Within TM, CuAl₇ [P1̄] (on the lattice of AgAl7) is found to have a density of states within about 0.2 eV of the Fermi level of 0.364 states/eV per atom.
Within r2SCAN, V2Sn [I4/mmm] is found to have a density of states within about 0.2 eV of the Fermi level of 0.637 states/eV per atom and a mean Fermi velocity of 3.373 10⁵ m/s.
the FeCo₆Ni₅ (001) surface [Immm] (10.3 Å film) was studied in r2SCAN, where its density of states within about 0.2 eV of the Fermi level equals 0.824 states/eV per atom, its spin polarisation near the Fermi level equals -71.92 % and its largest spin moment on one atom equals 2.992 μB.
Within PBEsol, Pt2Ni5 [I4/mmm] is found to have a density of states within about 0.2 eV of the Fermi level of 1.635 states/eV per atom, a spin polarisation near the Fermi level of -65.06 %, a shear modulus (Hill average) of 91.75 GPa, a Young's modulus (Hill average) of 244.1 GPa, an elastic constant C11 of 381.0 GPa and an elastic constant C12 of 162.2 GPa.
V2GeC [P63/mmc] was studied in PBEsol, where its density of states within about 0.2 eV of the Fermi level equals 0.658 states/eV per atom.
Within r²SCAN+D3(BJ), ZrVS4 [P2/m] is found to have a density of states within about 0.2 eV of the Fermi level of 0.361 states/eV per atom, a spin polarisation near the Fermi level of 92.51 %, a shear modulus (Hill average) of 25.80 GPa, a Young's modulus (Hill average) of 63.28 GPa, a largest spin moment on one atom of 1.185 μB and a Poisson's ratio (Hill average) of 0.226.
Zr₄AlGe [I422] was studied in SCAN+rVV10, where its density of states within about 0.2 eV of the Fermi level equals 0.696 states/eV per atom.
Within MS1, Zn₂PSe₄ [I4̄2m] is found to have a density of states within about 0.2 eV of the Fermi level of 0.424 states/eV per atom.
Within LDA, MgMnGe [P4/nmm] is found to have a density of states within about 0.2 eV of the Fermi level of 0.562 states/eV per atom, a spin polarisation near the Fermi level of 4.96 % and a largest spin moment on one atom of 1.808 μB. When it is measured, the ordered moment is 2.9 μB (powder, for Mn, 2 K, neutron diffraction).
MgScBi [P4/nmm] was studied in r2SCAN, where its density of states within about 0.2 eV of the Fermi level equals 0.734 states/eV per atom, its shear modulus (Hill average) equals 25.30 GPa, its Young's modulus (Hill average) equals 64.15 GPa, its elastic constant C11 equals 77.38 GPa, its elastic constant C12 equals 7.06 GPa and its elastic constant C13 equals 42.19 GPa.
Within TASK, CoRu₃Ni₄ [P4/mmm] is found to have a density of states within about 0.2 eV of the Fermi level of 1.311 states/eV per atom, a spin polarisation near the Fermi level of -25.16 % and a largest spin moment on one atom of 2.060 μB.
Hf₄AsGeN₂ [P6̄m2] (on the lattice of Hf4AuGeN2) was studied in r2SCAN, where its density of states within about 0.2 eV of the Fermi level equals 0.342 states/eV per atom.
the WRuGe₂ (110) surface [Fm3̄m] (4.3 Å film) was studied in r2SCAN (remark: doubtful), where its density of states within about 0.2 eV of the Fermi level equals 0.555 states/eV per atom.
Fe₂InN [P6₃/mmc] was studied in PBEsol, where its density of states within about 0.2 eV of the Fermi level equals 0.451 states/eV per atom, its spin polarisation near the Fermi level equals -14.09 %, its shear modulus (Hill average) equals 82.25 GPa, its Young's modulus (Hill average) equals 214.7 GPa, its elastic constant C11 equals 325.3 GPa and its elastic constant C12 equals 147.5 GPa.
Within HSE03, the SrRhZn (100) surface [P4/nmm] (9.0 Å film) (remark: doubtful) is found to have a density of states within about 0.2 eV of the Fermi level of 0.285 states/eV per atom.
Within rev-vdW-DF2, Ag₂CuAl₃ [Cmmm] is found to have a density of states within about 0.2 eV of the Fermi level of 0.377 states/eV per atom.
Within TPSS, Mg₆InAl [P4/mmm] is found to have a density of states within about 0.2 eV of the Fermi level of 0.393 states/eV per atom.
In₄Pb [P3̄m1] was studied in WC, where its density of states within about 0.2 eV of the Fermi level equals 0.442 states/eV per atom.
Within PBEsol, Be₅Sc [P6/mmm] is found to have a density of states within about 0.2 eV of the Fermi level of 0.281 states/eV per atom, a Drude plasma energy (mean over directions) of 5.120 eV, a Drude plasma energy (in the basal plane) of 5.060 eV, a Drude plasma energy (along c) of 5.238 eV, a resistivity times mean free path, ρλ (mean over directions) of 11.77 10⁻¹⁶ Ω m² and a resistivity times mean free path, ρλ (in the basal plane) of 11.79 10⁻¹⁶ Ω m².
Fe2CoPb [F-43m] was studied in BEEF-vdW, where its density of states within about 0.2 eV of the Fermi level equals 0.888 states/eV per atom, its mean Fermi velocity equals 2.902 10⁵ m/s, its spin polarisation near the Fermi level equals -49.32 %, its shear modulus (Hill average) equals 38.13 GPa, its Young's modulus (Hill average) equals 103.3 GPa and its elastic constant C11 equals 141.5 GPa.
Within r2SCAN, PtPd2Al [P4/mmm] (on the lattice of PtPd2In) is found to have a density of states within about 0.2 eV of the Fermi level of 0.781 states/eV per atom and a mean Fermi velocity of 3.733 10⁵ m/s.
Within rev-vdW-DF2, Zr₃N₂ [R3̄m] is found to have a density of states within about 0.2 eV of the Fermi level of 0.518 states/eV per atom.
Within LDA, the LaYSeS (112̄0) surface [R3m] (8.0 Å film) is found to have a density of states within about 0.2 eV of the Fermi level of 0.657 states/eV per atom.
Within PBEsol, the (001) surface of K2OsBr6 [C2/m] (11.9 Å film) is found to have a density of states within about 0.2 eV of the Fermi level of 0.558 states/eV per atom, a spin polarisation near the Fermi level of -98.92 % and a largest spin moment on one atom of 1.264 μB.